Simulation summary

| Formula | Space group | Case | measured | Functional | Remark | Result |
|---|---|---|---|---|---|---|
| HfMnSr₂O₆ | No. 87 | - | - | r2SCAN+U | - | volume 12.3 Å³ per atom |
| 1T-manganese diselenide | No. 164 | - | - | HSE06 hybrid DFT | - | calculated band gap 0.00 eV |
| BaTaF7 | P21/m | - | - | r2SCAN meta-GGA | - | shear modulus 23.9 GPa; Young's modulus 61.0 GPa; Poisson ratio 0.28; density 5.72 g/cm³; hydrostatic bulk modulus 43.9 GPa; universal anisotropy index 0.78 |
| ZnK₂Te₂ | No. 72 | temperature: 600, carriers: electrons, doping: 19 | - | r2SCAN meta-GGA | - | ratio of the best axis's peak power factor with electrons at 600 K by AMSET to the worst axis's at that doping 14.7; peak figure of merit with electrons at 600 K for an assumed lattice 0.13; electrons' deformation potential 1.2 eV; electronic permittivity, as AMSET was given it 4.5; static permittivity, as AMSET was given it 8.3; polar phonon's effective energy 19 meV |
| TaNbWMo | P4mm | - | - | r2SCAN meta-GGA | - | density of states within about 0.2 eV of the Fermi level 0.642 states/eV per atom; mean Fermi velocity 6.966 10⁵ m/s |
| largely disordered Hf₃Pt–alumina interface, with 7 O/nm² at the interface | - | - | - | r2SCAN meta-GGA | a learned potential made the glass; this method failed its lab check | effective work function 3.288 eV |
| TaSb₂ (tantalum diantimonide) | No. 129 | - | - | PET-OMAD-S (machine-learned potential) | - | energy of formation 0.09 eV per atom |
| AlNd₂Ge₆ | No. 12 | - | - | r2SCAN meta-GGA | - | bulk modulus 79 GPa |
| KSbP2S6 | P21 | holes | - | r2SCAN with spin–orbit coupling | - | Seebeck coefficient at 900 K (doping 1e+18 per cm³) 770 μV/K; Seebeck coefficient at 900 K (doping 1e+19 per cm³) 572 μV/K; Seebeck coefficient at 900 K (doping 1e+20 per cm³) 375 μV/K; Seebeck coefficient at 900 K (doping 1e+21 per cm³) 187 μV/K |
| Li₃Nb₄ | No. 191 | - | - | MACE-MPA-0 (machine-learned potential) | doubtful: the cell is unstable against strain in DFT | bulk modulus 82 GPa |
| RuTiO₄ | No. 109 | - | - | r2SCAN meta-GGA | - | density 5.59 g/cm³; energy above competing phases 44 meV/atom; cohesive energy 5.94 eV/atom |
| ZnTe (zinc telluride) | No. 216 | migration of the Pt interstitial, zinc-blende, charge state 0 | - | HSE06 hybrid DFT | - | migration barrier (in all three dimensions) 0.54 eV |
| Rh₂RuSc₃ | No. 123 | - | - | r2SCAN meta-GGA | - | electrons per atom (filled shells, Sc 3d) 1.8; band centre from the Fermi level (filled shells, Sc 3d) -2.19 eV; electrons per atom (filled shells, Ru 4d) 7.6; band centre from the Fermi level (filled shells, Ru 4d) -1.82 eV; electrons per atom (filled shells, Rh 4d) 8.4; band centre from the Fermi level (filled shells, Rh 4d) -2.55 eV |
| AlTa₂ | No. 141 | - | - | r2SCAN meta-GGA | - | states at Fermi level with spin-orbit coupling 0.34 per eV per atom; cohesive energy with spin-orbit coupling 6.43 eV/atom |
| BaSiAs₂O₈ | No. 12 | - | - | r2SCAN meta-GGA | - | elastic constant (C11) 122 GPa; elastic constant (C12) 66.5 GPa; elastic constant (C13) 27.9 GPa; elastic constant (C22) 260 GPa; elastic constant (C23) 39.6 GPa; elastic constant (C33) 123 GPa |
| S | R-3m | - | S (Fddd): volume = 25.52 Å³/atom (diffraction) | rev-vdW-DF2 | - | volume 23.9 Å³ per atom |
| CdLa₂Si | No. 47 | - | - | HSE06 hybrid DFT | - | lowest optical phonon at the zone centre (negative if imaginary) 60.75 cm⁻¹ |
| Ge₅S₂SeTe₂ | No. 107 | - | - | PET-MAD-S 1.6 (machine-learned potential) | - | volume 24.0 Å³ per atom |
| MoLaN₃ | No. 62 | ISPIN = 1 | - | r2SCAN meta-GGA | - | energy of formation -0.91 eV per atom |
| Al₃ScYSi₂ | No. 8 | - | - | r2SCAN meta-GGA | - | electrons per atom (filled shells, Si 3p) 3.0; band centre from the Fermi level (filled shells, Si 3p) -3.70 eV |
| Co₂MnGe₀.₂₅Sn₀.₇₅ | No. 225 | substitutionally disordered alloy | - | r2SCAN meta-GGA | - | energy of formation -0.16 eV per atom |
| In2Ga3As4Sb | R3m | - | - | r2SCAN meta-GGA | - | density 5.430 g/cm³; mean distance to the nearest neighbour 2.523 Å; lattice constant a 4.204 Å; lattice constant c 51.57 Å; mean distance from the As site to its 4 nearest neighbours 2.567 Å |
| ZnNa₂B₂O₅ | No. 15 | - | - | r2SCAN with spin–orbit coupling | - | valence spin splitting 0.00 meV; valence spin splitting coefficient α 0.00 eV Å; conduction spin splitting 0.00 meV; conduction spin splitting coefficient α 0.00 eV Å |
| CuCe₂TlS₄ | No. 63 | - | - | r2SCAN meta-GGA | - | electrons per atom (filled shells, Tl 6s) 1.9; band centre from the valence band top (filled shells, Tl 6s) -5.35 eV; electrons per atom (filled shells, Tl 6p) 0.8; electrons per atom (filled shells, Ce 5d) 1.8; electrons per atom (filled shells, Ce 4f) 1.2; band centre from the valence band top (filled shells, Ce 4f) -0.28 eV |